HfRu2Ti [Fm-3m] was studied in DFT (r2SCAN), where its E_f equals -0.82 eV per atom.
Rb2NaCaF6 [Fm-3m] was studied in DFT (r2SCAN), where its E_f equals -2.97 eV per atom.
Ba [Im-3m] (no spin) was studied in DFT (r2SCAN), where its E_f equals 0.00 eV per atom.
Within r2SCAN+rVV10, C7H18Br2N4OPdS [P-1] is found to have an E_f of -0.20 eV per atom.
TlBiSe2 [R-3m] was studied in DFT (r2SCAN), where its E_f equals -0.51 eV per atom.
Bi2MnNa3S6 [C2/m] was studied in DFT (r2SCAN), where its E_f equals -0.92 eV per atom.
Within r2SCAN+D3(BJ), ZrSe2Cl2 [C2/m] is found to have an E_f of -1.58 eV per atom.
Within r2SCAN+rVV10, BiSe2 [C2/m] is found to have an E_f of -0.33 eV per atom.
spinel cobalt chromite [Fd-3m] was studied in vdW-DF-cx, where its E_f equals -1.72 eV per atom. Experimentally, CoCr2O4 (Fd-3m) has a formation enthalpy of -1430 kJ/mol, or -2.12 eV/atom (298 K, thermochemical tables).
BaCo2Ge2 [I4/mmm] was studied in DFT (PBEsol), where its E_f equals -0.43 eV per atom.
Al4N2PSb [Pm] was studied in vdW-DF3-opt1, where its E_f equals -0.74 eV per atom.
CuSn2 [Pnma] was studied in DFT (r2SCAN), where its E_f equals 0.12 eV per atom.
ScTi2Sb [Cmcm] was studied in DFT (r2SCAN), where its E_f equals -0.64 eV per atom.
Within DFT (r2SCAN), Ge3La2Zn2 [Cmcm] is found to have an E_f of -0.63 eV per atom.
La2CF [R-3m] was studied in DFT (r2SCAN), where its E_f equals -1.67 eV per atom.
Ca2Pd3Sn2 [R3m] was studied in DFT (r2SCAN), where its E_f equals -0.72 eV per atom.
C2GeNb4Zn [P-6m2] was studied in DFT (LDA) (remark: doubtful: it includes the strain energy of another functional's geometry), where its E_f equals -0.51 eV per atom.
AgCu4Rh [P4/mmm] was studied in BEEF-vdW, where its E_f equals 0.07 eV per atom.
Within PBE0, niobium pentabromide (NbBr5) [P-1] is found to have an E_f of -1.00 eV per atom. In the lab, NbBr5 (phase not stated) shows a formation enthalpy of -556.05 kJ/mol (single crystal, 298 K, direct bromination calorimetry).
Within MACE-MPA-0 (machine-learned potential), Cr5MoSi2 [P-4m2] is found to have an E_f of -0.27 eV per atom.
Within vdW-DF3-opt2, AuCu5P [P4/mmm] is found to have an E_f of -0.02 eV per atom.
Within r2SCAN+rVV10, AgAuCa [Imma] is found to have an E_f of -0.46 eV per atom.
Au2LaLi2 [I4/mmm] was studied in GAM, where its E_f equals -0.40 eV per atom.
Al2Ga2GeSb2Te [C2] was studied in WC (remark: doubtful: it includes the strain energy of another functional's geometry), where its E_f equals -0.14 eV per atom.
AsSb3 [R-3m] was studied in hybrid DFT (HSE06), where its E_f equals 0.02 eV per atom.
Within DFT (PBEsol), MnCo2Al [Fm-3m] is found to have an E_f of -0.35 eV per atom. In experiments on MnCo2Al (alloy, Pm-3m), the formation enthalpy is -110.4 kJ/mol (298 K, high-temperature direct synthesis calorimetry).
Within r2SCAN+U, BaNi2O8Pr3 [Amm2] is found to have an E_f of -2.76 eV per atom.
Within DFT (r2SCAN), GeLiZr [P4/nmm] is found to have an E_f of -0.67 eV per atom.
Within optB86b-vdW, InAlP2 [I-42d] is found to have an E_f of -0.43 eV per atom.
Within hybrid DFT (HSE06), AlGe2NiSr [I4mm] is found to have an E_f of -0.43 eV per atom.
CrB-type vanadium monoboride was studied in RPA@r2SCAN, where its E_f equals -0.84 eV per atom. As measured, it has a formation enthalpy of -138.49 kJ/mol (298 K).
Within DFT (r2SCAN), N4V3W [P-6m2] is found to have an E_f of -1.12 eV per atom.